Simulation summary

Crystal, Symmetry, Method, Volume per atom [Å³ per atom], experimental value
vaterite-type BO3Y, C2/c, r²SCAN, 10.9, BO3Y (Cmcm): volume 10.89 Å³/atom (diffraction)
MoPd12Sn3, P4/mmm, r²SCAN, 15.8, -
Cu4Ga6Sr, P-6m2, r²SCAN, 16.2, -
CaNS3, R-3, r²SCAN+D3(BJ), 19.3, -